Simulation summary

* Ni3Ga in Pm-3m: PBEsol+DMFT electronic heat capacity coefficient 22.960 mJ/(mol K²); vs expt.: Sommerfeld coefficient 24 mJ/(mol K²) (Cu3Au type)
* Sr2OTe in P4/nmm: DFT-PBEsol lowest optical-branch frequency at the BZ center (negative for an imaginary mode) 47.62 cm^-1, average linear thermal expansion coefficient at 300 K 13.90 10⁻⁶/K, basal-plane linear expansion coefficient α$_⊥$ at 300 K 13.98 10⁻⁶/K, linear thermal expansion coefficient parallel to the c axis at 300 K 13.75 10⁻⁶/K, Grüneisen constant γ at 300 K 1.342, molar heat capacity at constant pressure and 300 K 94.76 J/(mol K)
* LaYMg$_6$ in P$\bar{6}$m2: DFT-r2SCAN convex hull distance ΔE$_{hull}$ 40 meV per atom, atomization energy per atom 2.37 eV atom⁻¹, density of states at the Fermi level 0.85 per eV per atom, γ$_{bare}$ 16.00 mJ/(mol K²), theoretical density 2.96 g/cm3
* Hf$_6$Rh$_7$Al$_{16}$ in Fm$\bar{3}$m: DFT-r2SCAN convex hull distance ΔE$_{hull}$ 0.0 meV per atom, atomization energy per atom 5.47 eV atom⁻¹, density of states at the Fermi level 0.55 per eV per atom, γ$_{bare}$ 37.4 mJ/(mol K²), theoretical density 8.10 g/cm3, DFT+SOC formation energy -0.861 eV atom⁻¹
* ZnV2O6 in Pbcn: DFT-r2SCAN constant-volume heat capacity at 50 K 17.1 J/(mol K), constant-volume heat capacity at 100 K 58.5 J/(mol K), constant-volume heat capacity at 200 K 126.0 J/(mol K), constant-volume heat capacity at 298 K 162.9 J/(mol K), constant-volume heat capacity at 600 K 204.3 J/(mol K), constant-volume heat capacity at 1000 K 216.9 J/(mol K)
* Y$_6$Al$_2$SiS$_{14}$ in P3: DFT-r2SCAN vib. entropy (50 K) 48 J/(mol K), vib. entropy (100 K) 179 J/(mol K), vib. entropy (200 K) 437 J/(mol K), vib. entropy (298 K) 630 J/(mol K), vib. entropy (600 K) 1005 J/(mol K), vib. entropy (1000 K) 1293 J/(mol K)
* Ti$_2$InGe in P4/mmm: PBEsol+DMFT electronic heat capacity coefficient 5.804 mJ/(mol K²)
* SrZnSb2 in I4/mmm: r²SCAN+rVV10 convex hull distance ΔE$_{hull}$ 5 meV per atom, atomization energy per atom 2.99 eV atom⁻¹, density of states at the Fermi level 0.13 per eV per atom, γ$_{bare}$ 1.20 mJ/(mol K²), theoretical density 6.00 g/cm3, DFT+SOC formation energy -0.686 eV atom⁻¹
* NbCo$_4$Pt in F$\bar{4}$3m: DFT-r2SCAN convex hull distance ΔE$_{hull}$ 30 meV per atom, atomization energy per atom 5.38 eV atom⁻¹, density of states at the Fermi level 1.03 per eV per atom, γ$_{bare}$ 14.58 mJ/(mol K²), theoretical density 11.52 g/cm3, DFT+SOC formation energy -0.205 eV atom⁻¹
* Y$_2$Ni$_2$Sn, film, in (100) orientation,, thickness: approx. 7 Å, indexing: ordered cell: PBEsol+DMFT electronic heat capacity coefficient 10.765 mJ/(mol K²)
* tetragonal spinel CuMn$_2$O$_4$: DFT-r2SCAN convex hull distance ΔE$_{hull}$ 28 meV per atom, atomization energy per atom 4.81 eV atom⁻¹, density of states at the Fermi level 0.47 per eV per atom, γ$_{bare}$ 7.77 mJ/(mol K²), theoretical density 5.50 g/cm3; vs expt.: CuMn2O4 (Fd-3m): density 5.01 g/cm³
* Bi$_2$In$_4$S$_9$ in P2$_1$/m: r²SCAN+rVV10, quasi-harmonic to first order, at constant pressure, with the electrons' part, if any r2SCAN isobaric heat capacity at 300 K 348 J/(mol K)
* Ag2Au9Zn in P4/mmm: DFT-r2SCAN convex hull distance ΔE$_{hull}$ 8 meV per atom, atomization energy per atom 3.25 eV atom⁻¹, density of states at the Fermi level 0.29 per eV per atom, γ$_{bare}$ 8.3 mJ/(mol K²), theoretical density 16.56 g/cm3, DFT+SOC formation energy -0.084 eV atom⁻¹
* RhPd$_2$Al$_3$ in P4/mmm: DFT-r2SCAN convex hull distance ΔE$_{hull}$ 37 meV per atom, atomization energy per atom 5.04 eV atom⁻¹, density of states at the Fermi level 0.30 per eV per atom, γ$_{bare}$ 4.20 mJ/(mol K²), theoretical density 7.91 g/cm3
* hexagonal ReB2 in P63/mmc: r²SCAN, harmonic upper bound over lower bound of the lowest forbidden phonon frequency range (DFT-r2SCAN, 1 if there is none) 1.73, E$_{ZPE}$ (r2SCAN) 93.9 meV per atom, r2SCAN vibrational entropy at 298 K 38.1 J/(mol K)
* La5Si2As2 in Cmce: r²SCAN+rVV10 convex hull distance ΔE$_{hull}$ 13 meV per atom, atomization energy per atom 5.30 eV atom⁻¹, density of states at the Fermi level 0.74 per eV per atom, γ$_{bare}$ 15.66 mJ/(mol K²), theoretical density 6.00 g/cm3
* SrLaZn$_4$ in P6/mmm: DFT-r2SCAN convex hull distance ΔE$_{hull}$ 0.0 meV per atom, atomization energy per atom 2.26 eV atom⁻¹, density of states at the Fermi level 0.96 per eV per atom, γ$_{bare}$ 13.56 mJ/(mol K²), theoretical density 5.64 g/cm3
* VCr8 in I4/mmm: PBEsol+DMFT electronic heat capacity coefficient 15.012 mJ/(mol K²)
* Ta$_4$Si in P2/c: PET-MAD, harmonic, on a structure that the potential relaxed and DFT didn't ω$_{upper}$/ω$_{lower}$ of the lowest phonon gap (MLIP, 1 if none) 1.32, vibrational zero-point energy calculated with a machine learning force field 31.7 meV per atom, MLIP vibrational entropy S$_{vib}$ at 298 K 173.0 J/(mol K)
* Fe$_5$Si$_2$B in I4/mcm: DFT-r2SCAN convex hull distance ΔE$_{hull}$ 46 meV per atom, atomization energy per atom 5.08 eV atom⁻¹, density of states at the Fermi level 0.71 per eV per atom, γ$_{bare}$ 13.28 mJ/(mol K²), theoretical density 6.85 g/cm3
* Yb$_2$OS$_2$ in P2$_1$/c: DFT-r2SCAN convex hull distance ΔE$_{hull}$ 55 meV per atom, atomization energy per atom 5.09 eV atom⁻¹, density of states at the Fermi level 0.37 per eV per atom, γ$_{bare}$ 4.35 mJ/(mol K²), theoretical density 7.61 g/cm3, DFT+SOC formation energy -2.569 eV atom⁻¹
* Y$_2$RhSn$_2$ in C2/m: DFT-r2SCAN convex hull distance ΔE$_{hull}$ 0.0 meV per atom, atomization energy per atom 4.95 eV atom⁻¹, density of states at the Fermi level 0.47 per eV per atom, γ$_{bare}$ 5.55 mJ/(mol K²), theoretical density 7.15 g/cm3, DFT+SOC formation energy -0.912 eV atom⁻¹
* LaSn$_3$ in Cmcm, spin-orbit: if heavy: Eliashberg theory (on r²SCAN's linear response, with PBEsol's spin-orbit correction) isotropic Eliashberg T$_c$ 0.4 K, anisotropic Eliashberg Tc with the r2SCAN functional (incl. SOC correction, if any) 0.6 K, λ$_{ep}$ 0.45, ω$_{log}$ (r2SCAN, with any SOC correction) 10.2 meV, Sommerfeld coefficient γ (r2SCAN, SOC-corrected where applicable) 5.25 mJ/(mol K²), clean-limit London penetration depth (r2SCAN, with any spin-orbit correction) 56 nm; vs expt.: LaSn3 (AuCu3 type, Pm-3m): Sommerfeld coefficient 11 mJ/(mol K²); LaSn3 (Cu3Au type, Pm-3m): superconducting temperature 6.45 K; LaSn3 (Pm-3m): electron–phonon coupling constant 0.8 (by McMillan's formula, experimental value quoted from Toxen et al.)
* V$_9$InSn$_2$ in P$\bar{3}$c1, double counting: fixed, bands: pbesol, kelvin: 600: PBEsol+DMFT at 600 K with a fixed double counting magnetic-ion contribution to the states at the poorer edge of the DMFT gap (0 if there is no gap or a wide band sets it) 0.00 %, electronic heat capacity coefficient by DMFT 84 mJ/(mol K²)